First-principles data

crystal  space group  system  theory  result  experimental value
c-BN  -  C–H complex (C_N–H_i)  PBE0  (0/-2) defect level above the top of the valence band 5.78 eV  -
alpha-AgGaO2  R-3m  +4.5% shear strain between [1-100] and [11-20]  GW (G0W0 from PBEsol)  computed minimum direct energy gap 3.033 eV  unstrained AgGaO2 (Pna21): band gap 2.2 eV (powder)